{"formula": "Ba₇B₄S₁₃", "sg": "C2/c, no. 15", "xc": "HSE", "volume [Å³/atom]": 26, "expt.": "volume = 25.84 Å³/atom (diffraction)"}
{"formula": "BiAl₂P", "sg": "I4̄2d, no. 122", "case": "600 K", "xc": "r2SCAN+rVV10", "phonon thermal conductivity along the a axis [W m-1 K-1]": 10, "κ_L along b [W m-1 K-1]": 10, "κ_L,c [W m-1 K-1]": 8.6}
{"formula": "LuNaRb₂Br₆", "sg": "Fm3̄m, no. 225", "xc": "r2SCAN+SOC", "valence-band spin splitting [meV]": 0.00, "linear spin-splitting coefficient for holes [eV Å]": 0.00, "spin splitting of the conduction band [meV]": 0.00, "conduction band spin splitting parameter α_c [eV Å]": 0.00}
{"formula": "YSc2Al", "sg": "P4/mmm", "xc": "r²SCAN", "unscreened Drude plasma energy [eV]": 3.01, "smallest eigenvalue of the unscreened plasma frequency tensor [eV]": 2.84, "lowest plasmon energy [eV]": 12.96, "plasmonic FOM (−Re ε/Im ε) at 633 nm": 0.54, "solar absorptance at zero transmittance [%]": 41, "fraction of daylight transmitted by a 10-nm-thick film [%]": 34}
{"formula": "pseudobrookite-type magnesium dititanate", "case": "Mg-on-Ti antisite", "xc": "r2SCAN with HSE06 band edges", "number of unpaired electrons (q = +1)": 1, "number of unpaired electrons (q = 0)": 0.00, "number of unpaired electrons (q = -2)": 0.00}
{"formula": "Al₁₂PtMg₁₆", "sg": "Cm, no. 8", "xc": "r²SCAN", "NN Pt–Al separation [angstrom]": 2.57, "first-neighbor distance r(Al–Al) [angstrom]": 2.64, "NN Mg–Pt separation [angstrom]": 2.77, "NN Mg–Al separation [angstrom]": 2.82, "first-neighbor distance r(Mg–Mg) [angstrom]": 2.97}
{"formula": "Li₂SeCl₆", "sg": "R3̄, no. 148", "xc": "r2SCAN+rVV10", "highest ν_NQR(Cl) [MHz]": 20.4}
{"formula": "zircon-type ytterbium orthoarsenate", "case": "+3% strain along the [001] axis, no transverse cell relaxation", "xc": "GGA-PBEsol", "remark": "4f levels left out", "E_strain [meV/atom]": 10.94, "longitudinal stress in uniaxial tension (+) or compression (−) [GPa]": 9.280}
{"formula": "BaTl₂Te₂", "sg": "R3̄m, no. 166", "xc": "r2SCAN+rVV10", "V_zz(Tl) [×10²¹ V/m²]": 0.44, "asymmetry parameter of the electric field gradient at Tl": 0.00, "V_zz(Ba) [×10²¹ V/m²]": -0.125, "asymmetry parameter of the electric field gradient at Ba": 0.00, "absolute value of the nuclear quadrupole coupling constant of barium [MHz]": 0.713, "highest ν_NQR(Ba) [MHz]": 0.357}
{"formula": "Sc₄NiCaO₈", "sg": "R3m, no. 160", "xc": "r2SCAN+U shifted to the HSE06 gap", "long-wavelength index of refraction": 1.93, "ε_inf": 3.73, "real refractive index (589 nm)": 1.97, "double refraction at long wavelengths": 0.028, "refractive-index anisotropy at 589 nm": 0.029, "reciprocal dispersive power": 38}
{"formula": "GaInHgTe₄", "sg": "I4̄, no. 82", "xc": "r2SCAN+rVV10", "energy above the convex hull [meV/atom]": 0.0, "crystal binding energy relative to isolated atoms [eV atom⁻¹]": 2.71, "crystallographic density D_x [g/cc]": 6.39, "SOC-corrected formation energy [eV atom⁻¹]": -0.367}
{"formula": "URb₂O₂F₄", "sg": "C2/m, no. 12", "xc": "r²SCAN", "V_zz(O) [×10²¹ V/m²]": 1.09, "asymmetry parameter of the electric field gradient at O": 0.23, "absolute value of the nuclear quadrupole coupling constant of oxygen [MHz]": 0.674, "highest ν_NQR(O) [MHz]": 0.200, "V_zz(F) [×10²¹ V/m²]": -3.46, "asymmetry parameter of the electric field gradient at F": 0.89}
{"formula": "MnPuO₆H₂", "sg": "Cm, no. 8", "xc": "r²SCAN", "conduction-band density-of-states effective mass [m0]": 3.0, "conduction-band effective DOS at 300 K [per cm³]": 1.3e+20, "energy difference from the first conduction band to the next with the same spin [eV]": 0.35, "opposite-spin CB edge relative to the overall CB minimum [eV]": 0.88, "effective mass (holes) [m0]": 1.6, "hole DOS effective mass [m0]": 2.5}
{"formula": "barium aluminum borate difluoride (BaAl(BO₃)F₂)", "sg": "P6̄2c, no. 190", "case": "600 K", "xc": "r²SCAN", "cubic force at classical thermal amplitudes (% of harmonic)": 20, "percent 4-phonon contribution to τ⁻¹ of heat-carrying phonons": 18, "100 × κ_C/(κ_P + κ_C)": 22}
{"formula": "SrMgCoGa2", "sg": "P4/mmm", "xc": "GGA-PBEsol", "crystallographic density D_x [g/cc]": 5.097, "mean distance to the closest neighbouring atom [angstrom]": 2.509, "unit-cell edge length a [angstrom]": 4.603, "unit-cell parameter c [angstrom]": 4.771, "mean separation ⟨d⟩ between strontium and its 12 closest neighbors [angstrom]": 3.295}
{"formula": "K2CaThS4", "sg": "P2/m", "xc": "r2SCAN+rVV10", "occupation n_3p per K atom": 6.0, "barycentre of the filled part of the K 3p band referenced to the valence band edge E_v [eV]": -12.57, "occupation n_6d per Th atom": 2.3, "occupation n_5f per Th atom": 0.6, "barycentre of the filled part of the Th 5f band referenced to the valence band edge E_v [eV]": -0.85, "occupation n_3p per S atom": 5.0}